DFT results

crystal	space group	case	expt.	method	calculated E_gap [eV]
CuCs2F6	I4/mmm, tetragonal	-	-	r²SCAN	0.4
CdMgSrP2	P3m1, trigonal	-	-	r²SCANh	2.1
wurtzite ZnS	-	+0.8% uniaxial strain parallel to [0001]	unstrained ZnS (2H, P63mc): band gap = 3.91 eV (2 K, gap at Gamma)	HSE06@PBE	3.4
Mg2ZnN2	P-3m1, trigonal	-	-	HSE06	1.9
SbAsP2Se6	P1, triclinic	-	-	HSE06	0.7
LiI	Fm-3m	-	band gap = 6.1 eV (NaCl structure)	HSE06@PBE	5.3
GaInN2	P3m1, trigonal	biaxially strained by -1.2% in the (0001) plane	In0.5Ga0.5N (alloy, wurtzite, P63mc): band gap = 1.75 eV (film, 295 K, optical absorption)	HSE06@PBE	1.4
3R-InAgO2	-	(11-20) facet, 9.8-Å-thick slab	bulk InAgO2 (R-3m): band gap = 2.0 eV	HSEsol	1.7
AlLiS2	I-42d, tetragonal	-	-	HSE06	4.6
ZnAu2GeS4	I-42m, tetragonal	-	-	mBJ	0.6
LaOS	C2/m, monoclinic	-	LaOS (Cmce): optical gap = 2.56 eV (the onset of absorption within the sulphur pairs, at an unstated temperature, by diffuse reflectance, on a powder)	r²SCAN	2.4
Al2GaP2As	I-4m2	-	-	PBEsol	1.4
Pd2RbSe3	R-3m, rhombohedral	-	-	HSE06	1.2
CdHgSiTe4	Pc, monoclinic	-	-	GW (G0W0 from r²SCAN)	1.6
RuVO5	Imma	-	-	r²SCAN+U	0.4
Au2CsI3	Cmcm, orthorhombic	-	-	HSE06@PBE	2.4
CrMn4LiO6	C2, monoclinic	-	-	r²SCAN+U	1.9
Rb2SiF6	Fm-3m, cubic	-	-	HSE06@PBE	9.6
SbNS2Cl6	Immm, orthorhombic	-	-	HSE06	2.6
B4 MgSe	-	at a pressure of 6 GPa	MgSe (zinc blende, F-43m) at ambient pressure: band gap = 4.05 eV (300 K)	PBEsol	2.9
MgAgAs-type NiLuSb	-	-	-	LDA	0.2
GaAl	Aem2	-	-	r²SCAN	0.0
Th2AsS	P4/mmm, tetragonal	-	-	r²SCAN	0.0
ZnMgTe2	P-4m2, tetragonal	biaxially strained by -1.5% in the (001) plane	-	LAK	2.2